With DFT (PBEsol), we obtain for TiAl (I41/amd) an entropy (298.15 K) of 48.10 J/(mol K). When TiAl (P4/mmm) is measured, the standard entropy is 52.3 J/(mol K) (298 K).

Calculations on magnesite (MgCO3) (R-3c) with DFT (PBEsol) yield a mean coefficient of linear thermal expansion at T = 300 K of 10.87 ×10⁻⁶ K⁻¹, a Grüneisen parameter at 300 K of 1.320, a C_p(300 K) of 76.50 J/(mol K) and an entropy (298.15 K) of 65.45 J/(mol K). In the lab, it shows a linear thermal expansion coefficient of 11 10⁻⁶/K (calcite), a Grüneisen parameter of 1.4 (magnesite, macroscopic thermodynamic value), a heat capacity of 75.52 J/(mol K) (298 K) and a standard entropy of 65.7 J/(mol K) (298 K).

With DFT (PBEsol), we obtain for face-centered cubic Ag a mean coefficient of linear thermal expansion at T = 300 K of 16.82 ×10⁻⁶ K⁻¹, a Grüneisen parameter at 300 K of 2.453, a C_p(300 K) of 25.34 J/(mol K) and an entropy (298.15 K) of 41.42 J/(mol K). Experimentally, it has a linear thermal expansion coefficient of 20 10⁻⁶/K (approximate), a Grüneisen parameter of 2.4 (close-packed), a heat capacity of 25.3 J/(mol K) (bulk) and a standard entropy of 42.55 J/(mol K) (native silver, 298 K).

Calculations on Ca2LaSbO6 (Pc) with r2SCAN, quasi-harmonic to first order, at constant pressure, with the electrons' part, if any yield a C_p(300 K) from r2SCAN of 202 J/(mol K).

With r2SCAN+rVV10, quasi-harmonic to first order, at constant pressure, we obtain for SnCdNa2S4 (#121) a C_p(300 K) from r2SCAN of 195.2 J/(mol K).

Calculations on B2 AlRu (#221) (at 12 GPa) with DFT (LDA) yield a mean coefficient of linear thermal expansion at T = 300 K of 5.970 ×10⁻⁶ K⁻¹, a Grüneisen parameter at 300 K of 1.735, a C_p(300 K) of 44.44 J/(mol K) and an entropy (298.15 K) of 46.44 J/(mol K).

Calculations on Co2NiCuO4 (#10) with a learned potential, harmonic, on a structure that the potential relaxed and DFT didn't yield an edge ratio ν_high/ν_low of the lowest-lying vibrational band gap predicted by an ML potential (1 for a gapless spectrum) of 1, a ZPE (MLIP) of 56.9 meV per atom and a S_vib (298 K, MLIP) of 164.8 J/(mol K).

Calculations on TaKF6 (#225) (temperature: 300) with self-consistent phonons (a learned potential corrected by PBEsol, on DFT's structure as the potential relaxed it when warm) yield a static frequency of the softest superlattice mode at 300 K from SCPH using an interatomic potential corrected to PBEsol of 12 1/cm, a static ω_min of the cell-doubling modes (SCPH, 300 K, PBEsol-corrected potential) of 17 1/cm, a static frequency of the lowest zone-center optical phonon at 300 K (SCPH, PBEsol-corrected potential) of 17 1/cm, a σ^A (300 K, SCPH, PBEsol-corrected MLIP) of 0.38, a vibrational Helmholtz free energy F_vib at T = 300 K from SCPH calculations with a PBEsol-corrected interatomic potential of -10.1 meV per atom and a lattice vibrational contribution to the entropy at 300 K within SCPH on a PBEsol-corrected potential of 256.8 J/(mol K).

With DFT (PBE), we obtain for rock-salt LiBr (Fm-3m) (at 5 GPa) a mean coefficient of linear thermal expansion at T = 300 K of 25.12 ×10⁻⁶ K⁻¹, a Grüneisen parameter at 300 K of 1.648, a C_p(300 K) of 47.82 J/(mol K) and an entropy (298.15 K) of 64.24 J/(mol K). Experiment gives LiBr (Fm-3m) at ambient pressure a heat capacity of 12 cal/(mol K) (298 K) and a standard entropy of 74.3 J/(mol K) (298 K). Experiment gives LiBr (NaCl structure, Fm-3m) at ambient pressure a Grüneisen parameter of 1.94 (from thermal data). Experiment gives LiBr (NaCl type, Fm-3m) at ambient pressure a linear thermal expansion coefficient of 50 10⁻⁶/K.

Calculations on HgLiP (#216) with PET-OMAD-S (machine-learned potential) yield a lowest q = 0 optical phonon frequency ν_opt (minus sign if imaginary) of 158.2 1/cm, a mean coefficient of linear thermal expansion at T = 300 K of 22.28 ×10⁻⁶ K⁻¹, a Grüneisen parameter at 300 K of 1.949, a C_p(300 K) of 71.61 J/(mol K) and an entropy (298.15 K) of 104.85 J/(mol K).

With PET-OMAD-S (machine-learned potential), we obtain for rock-salt AgBr (Fm-3m) (at 2 GPa) a mean coefficient of linear thermal expansion at T = 300 K of 21.38 ×10⁻⁶ K⁻¹, a Grüneisen parameter at 300 K of 2.118, a C_p(300 K) of 51.08 J/(mol K) and an entropy (298.15 K) of 101.90 J/(mol K). In experiments on AgBr (Fm-3m) at ambient pressure, the Grüneisen parameter is 2.28 (derived from expansion, compressibility and heat capacity). In experiments on AgBr (NaCl type, Fm-3m) at ambient pressure, the linear thermal expansion coefficient is 34.7 10⁻⁶/K. In experiments on AgBr (cubic, Fm-3m) at ambient pressure, the heat capacity is 52.38 J/(mol K) and the standard entropy is 107 J/(mol K) (298 K).

Calculations on GdIrH2 (P63/mmc) (element: H) with a learned potential, harmonic, on a structure that the potential relaxed and DFT didn't yield an edge ratio ν_high/ν_low of the lowest-lying vibrational band gap predicted by an ML potential (1 for a gapless spectrum) of 5.03, a ZPE (MLIP) of 129.5 meV per atom, a S_vib (298 K, MLIP) of 95.6 J/(mol K), a H-projected average phonon frequency ⟨ω⟩ (ML potential) of 1294 1/cm and a √⟨u²⟩ per Cartesian direction for H at T = 298 K (machine-learned force field) of 0.146 angstrom.

With DFT (PBEsol), we obtain for fluorite-type Sn2Pt a lowest q = 0 optical phonon frequency ν_opt (minus sign if imaginary) of 131.2 1/cm, a mean coefficient of linear thermal expansion at T = 300 K of 11.51 ×10⁻⁶ K⁻¹, a Grüneisen parameter at 300 K of 2.039, a C_p(300 K) of 75.21 J/(mol K) and an entropy (298.15 K) of 128.52 J/(mol K).

Calculations on Si (#227) (temperature: 300) with PET-OMAD, anharmonic (SCPH), at 300 K, on a structure that the potential relaxed and DFT didn't yield a volume at 300 K from SCPH with a machine-learned potential of 20.16 Å³ per atom and a vibrational entropy at 300 K from SCPH with a machine-learning potential of 20.2 J/(mol K). In experiments on Si (Ia-3), the volume is 18.26 Å³/atom (diffraction). In experiments on Si (diamond, Fd-3m), the standard entropy is 18.8 J/(mol K) (298 K).

With PBEsol, harmonic, at constant volume, we obtain for ordered CuNI0.5Br0.5 (#31) an isochoric heat capacity at T = 298 K from harmonic lattice dynamics (DFT-PBEsol) of 66.3 J/(mol K).

Calculations on CuIr (P4/mmm) with DFT (PBEsol) yield a mean coefficient of linear thermal expansion at T = 300 K of 10.28 ×10⁻⁶ K⁻¹, a Grüneisen parameter at 300 K of 2.460, a C_p(300 K) of 50.60 J/(mol K) and an entropy (298.15 K) of 73.36 J/(mol K).

Calculations on VAl3O7 (#160) with r2SCAN, quasi-harmonic to first order, at constant pressure yield a C_p(300 K) from r2SCAN of 185 J/(mol K).

Calculations on CsCl-type AlRh with DFT (PBEsol) yield a mean coefficient of linear thermal expansion at T = 300 K of 8.592 ×10⁻⁶ K⁻¹, a Grüneisen parameter at 300 K of 1.943, a C_p(300 K) of 45.42 J/(mol K) and an entropy (298.15 K) of 50.10 J/(mol K).

With DFT (PBEsol), we obtain for alpha-CoNaO2 a lowest q = 0 optical phonon frequency ν_opt (minus sign if imaginary) of 198.6 1/cm, a mean coefficient of linear thermal expansion at T = 300 K of 9.964 ×10⁻⁶ K⁻¹, a linear thermal expansion coefficient perpendicular to the c axis at 300 K of 6.833 ×10⁻⁶ K⁻¹, an α_c at 300 K of 16.23 ×10⁻⁶ K⁻¹, a Grüneisen parameter at 300 K of 1.361 and a C_p(300 K) of 75.24 J/(mol K). When it is measured, the linear thermal expansion coefficient is 17.1 10⁻⁶/K (O3-type layered, powder, along c, 300 K, temperature-dependent synchrotron XRD) and the linear thermal expansion coefficient is 9.8 10⁻⁶/K (O3-type layered, powder, in the basal plane, 300 K, temperature-dependent synchrotron XRD).

Calculations on Pt3La4 (#220) with PET-MAD, harmonic, on a structure that the potential relaxed and DFT didn't yield an edge ratio ν_high/ν_low of the lowest-lying vibrational band gap predicted by an ML potential (1 for a gapless spectrum) of 1, a ZPE (MLIP) of 12.9 meV per atom and a S_vib (298 K, MLIP) of 392.0 J/(mol K).

With harmonic phonons in HSE06 (as a correction to r2SCAN's), we obtain for NpLi5O6 (#12) (element: Np) an ω_upper/ω_lower of the lowest phonon gap (HSE06, 1 if none) of 1.00, a ZPE (HSE06) of 64.7 meV per atom, a phonon entropy at 298 K calculated with the HSE06 hybrid functional of 222 J/(mol K), a heat capacity at 298 K in the harmonic approximation (HSE06) of 234 J/(mol K), a neptunium phonon band centre (HSE06 hybrid functional) of 187 1/cm and a HSE06 mean force constant of Np of 977 N/m.

With PET-MAD, anharmonic (SCPH), at 300 K, on a structure that the potential relaxed and DFT didn't, we obtain for RhCs3ClF5 (#8) (temperature: 300) a volume at 300 K from SCPH with a machine-learned potential of 24.16 Å³ per atom and a vibrational entropy at 300 K from SCPH with a machine-learning potential of 365 J/(mol K).

Calculations on Mn2SrO4 (#40) with a learned potential, harmonic, at constant volume, on a structure that the potential relaxed and DFT didn't yield a MLIP harmonic C_V(298 K) of 136.5 J/(mol K).

With PBEsol, harmonic, we obtain for NiMgF6 (#148) an edge ratio ν_high/ν_low of the lowest-frequency vibrational band gap calculated with PBEsol (1 if no gap opens) of 1.08, a phonon zero-point energy (ZPE) with the PBEsol functional of 61.6 meV per atom, a vibrational entropy at 298 K (PBEsol) of 164.0 J/(mol K) and an isochoric heat capacity at T = 298 K from harmonic lattice dynamics (DFT-PBEsol) of 157.6 J/(mol K).

With PET-MAD, harmonic (on a structure that the potential relaxed and DFT didn't), we obtain for TiRuAs (Pnma) an edge ratio ν_high/ν_low of the lowest-lying vibrational band gap predicted by an ML potential (1 for a gapless spectrum) of 1.04, a ZPE (MLIP) of 34.3 meV per atom, a S_vib (298 K, MLIP) of 92.4 J/(mol K) and a MLIP harmonic C_V(298 K) of 69.6 J/(mol K).

With PET-OMat, harmonic (on a structure that the potential relaxed and DFT didn't), we obtain for MoBaSi2O6 (#87) an edge ratio ν_high/ν_low of the lowest-lying vibrational band gap predicted by an ML potential (1 for a gapless spectrum) of 1.03, a ZPE (MLIP) of 79.7 meV per atom, a S_vib (298 K, MLIP) of 195 J/(mol K) and a MLIP harmonic C_V(298 K) of 175 J/(mol K).

Calculations on ordered In0.25Al0.75Sb (#160) with PET-OMAD-S (machine-learned potential) yield a lowest q = 0 optical phonon frequency ν_opt (minus sign if imaginary) of 32.09 1/cm, a mean coefficient of linear thermal expansion at T = 300 K of 3.351 ×10⁻⁶ K⁻¹, a Grüneisen parameter at 300 K of 0.385, a C_p(300 K) of 46.40 J/(mol K) and an entropy (298.15 K) of 71.16 J/(mol K).

With a learned potential, harmonic, at constant volume, on a structure that the potential relaxed and DFT didn't, we obtain for PbCaSr (#62) (element: Sr) a MLIP harmonic C_V(298 K) of 72.9 J/(mol K).

With a learned potential, harmonic, on a structure that the potential relaxed and DFT didn't, we obtain for Cu2Sr (#191) an edge ratio ν_high/ν_low of the lowest-lying vibrational band gap predicted by an ML potential (1 for a gapless spectrum) of 1, a ZPE (MLIP) of 21.5 meV per atom and a S_vib (298 K, MLIP) of 124.5 J/(mol K).

With PET-OMAD-S (machine-learned potential), we obtain for rock-salt PbSe (#225) (at 6 GPa) a mean coefficient of linear thermal expansion at T = 300 K of 12.24 ×10⁻⁶ K⁻¹, a Grüneisen parameter at 300 K of 1.786, a C_p(300 K) of 49.82 J/(mol K) and an entropy (298.15 K) of 95.12 J/(mol K). As measured, PbSe (NaCl type, Fm-3m) at ambient pressure has a Grüneisen parameter of 1.65, a heat capacity of 50.3 J/(mol K) (300 K) and a standard entropy of 24.5 cal/(mol K) (298 K). As measured, PbSe (clausthalite, Fm-3m) at ambient pressure has a linear thermal expansion coefficient of 20 10⁻⁶/K (298 K).

Calculations on CsCl-type RhIn (Pm-3m) with DFT (PBEsol) yield a mean coefficient of linear thermal expansion at T = 300 K of 11.24 ×10⁻⁶ K⁻¹, a Grüneisen parameter at 300 K of 2.370, a C_p(300 K) of 49.82 J/(mol K) and an entropy (298.15 K) of 74.40 J/(mol K).

Calculations on L12 Ir3Nb with DFT (PBEsol) yield a lowest q = 0 optical phonon frequency ν_opt (minus sign if imaginary) of 140.0 1/cm, a mean coefficient of linear thermal expansion at T = 300 K of 5.961 ×10⁻⁶ K⁻¹, a Grüneisen parameter at 300 K of 2.293, a C_p(300 K) of 97.08 J/(mol K) and an entropy (298.15 K) of 131.84 J/(mol K).